First-principles data

Formula, Space group, Case, Method, Result, measured
HfZr4, Immm, (010) plane strained biaxially by +2%, PET-MAD-S 1.6 (machine-learned potential), minimum optical phonon frequency ω_min at the Γ point (imaginary modes negative) 71.81 cm^-1, -
SiS2, P3221, at 3 GPa, PET-OMAD-S (machine-learned potential), minimum optical phonon frequency ω_min at the Γ point (imaginary modes negative) 75.00 cm^-1, -
CdHg2In3Sb3O3, Cm, -, DFT (PBEsol), minimum optical phonon frequency ω_min at the Γ point (imaginary modes negative) 25.56 cm^-1, -
Ge7STe6, R-3m, on the lattice of Sn7STe6, SevenNet-0 (machine-learned potential), minimum optical phonon frequency ω_min at the Γ point (imaginary modes negative) -97.57 cm^-1, -
Bi2ZrO5, Cmc2_1, -, DFT (PBEsol), minimum optical phonon frequency ω_min at the Γ point (imaginary modes negative) 61.60 cm^-1; average ε_∞ 5.386; long-wavelength index of refraction (isotropic average) 2.321, -
Na2Pb2S3, C2/m, +1.5% uniaxial strain parallel to [001], DFT (PBEsol), minimum optical phonon frequency ω_min at the Γ point (imaginary modes negative) 45.71 cm^-1; average ε_∞ 6.691; long-wavelength index of refraction (isotropic average) 2.587, -
Cs3AuSeS, R3c, -, PET-OMAD-S (machine-learned potential), minimum optical phonon frequency ω_min at the Γ point (imaginary modes negative) 36.64 cm^-1, -
Ba2ZnGe, Fm-3m, on the lattice of Ba2ZnSn, SevenNet-0 (machine-learned potential), minimum optical phonon frequency ω_min at the Γ point (imaginary modes negative) 12.81 cm^-1, -
Cu2ZrP2, P-3m1, at the lattice parameters of Cu2ZrAs2, HSE12, minimum optical phonon frequency ω_min at the Γ point (imaginary modes negative) 86.35 cm^-1, -
NbCoGe, P4/nmm, -, r2SCAN meta-GGA, minimum optical phonon frequency ω_min at the Γ point (imaginary modes negative) 118.9 cm^-1, -
vacancy-ordered double perovskite Rb2SnCl6, Fm-3m, -, DFT (PBEsol), minimum optical phonon frequency ω_min at the Γ point (imaginary modes negative) 17.93 cm^-1; average ε_∞ 2.962; long-wavelength index of refraction (isotropic average) 1.721; linear birefringence (e-ray index minus o-ray index) 0.000, "refractive index 1.665 (powder, at 589 nm, grain immersion in white light)"
LiO, C2/m, -, r2SCAN meta-GGA, minimum optical phonon frequency ω_min at the Γ point (imaginary modes negative) 215.2 cm^-1; average ε_∞ 2.679; long-wavelength index of refraction (isotropic average) 1.637, -
Ta2Nb2CN, P3m1, (11-20) plane strained biaxially by -1%, DFT (PBEsol), minimum optical phonon frequency ω_min at the Γ point (imaginary modes negative) 74.15 cm^-1, -
Mg2NiAg3, R-3m, on the lattice of Mg2NiCu3, PET-OMat-S (machine-learned potential), minimum optical phonon frequency ω_min at the Γ point (imaginary modes negative) -93.89 cm^-1, -
LiRh2Al, Fm-3m, -, DFT (PBEsol), minimum optical phonon frequency ω_min at the Γ point (imaginary modes negative) 168.8 cm^-1, -
GaBNP, P3m1, -, DFT (PBEsol), minimum optical phonon frequency ω_min at the Γ point (imaginary modes negative) 155.5 cm^-1; mean phonon thermal conductivity κ_ph at a temperature of 300 K 136.7 W/m·K; in-plane (⊥ c) lattice thermal conductivity at 300 K 158.5 W/m·K; phonon thermal conductivity along the c-axis at 300 K 93.24 W/m·K; average κ_L at 300 K (isotopically pure) 145.4 W/m·K, -
Rb2In2PbSn, P4mm, "+3.6% shear, axes [001] and [110]", MACE-MPA-0 (machine-learned potential), minimum optical phonon frequency ω_min at the Γ point (imaginary modes negative) 41.39 cm^-1, -
GaAlBP3, Imm2, -, r2SCAN meta-GGA, minimum optical phonon frequency ω_min at the Γ point (imaginary modes negative) 118.0 cm^-1; mean phonon thermal conductivity κ_ph at a temperature of 300 K 38.68 W/m·K; average κ_L at 300 K (isotopically pure) 40.09 W/m·K, -
AlAsO4, Cmmm, -, DFT-LDA, minimum optical phonon frequency ω_min at the Γ point (imaginary modes negative) 159.8 cm^-1, -
Hf2SnS5Te, P1, -, r2SCAN+D3(BJ), minimum optical phonon frequency ω_min at the Γ point (imaginary modes negative) 53.75 cm^-1, -
Ca2HfSe4, I4/mmm, -, SevenNet-l3i5 (machine-learned potential), minimum optical phonon frequency ω_min at the Γ point (imaginary modes negative) -76.45 cm^-1, -
BiP3, R3, -, DFT (PBEsol), minimum optical phonon frequency ω_min at the Γ point (imaginary modes negative) 106.6 cm^-1; mean phonon thermal conductivity κ_ph at a temperature of 300 K 4.700 W/m·K; in-plane (⊥ c) lattice thermal conductivity at 300 K 4.299 W/m·K; phonon thermal conductivity along the c-axis at 300 K 5.502 W/m·K; average κ_L at 300 K (isotopically pure) 4.700 W/m·K, -
Sc4AlGaN2, P-6m2, -, PET-OMat-S (machine-learned potential), minimum optical phonon frequency ω_min at the Γ point (imaginary modes negative) 77.30 cm^-1, -
CaZnGa, P6_3/mmc, pressure: 0.5 GPa, DFT-LDA, minimum optical phonon frequency ω_min at the Γ point (imaginary modes negative) 44.12 cm^-1, -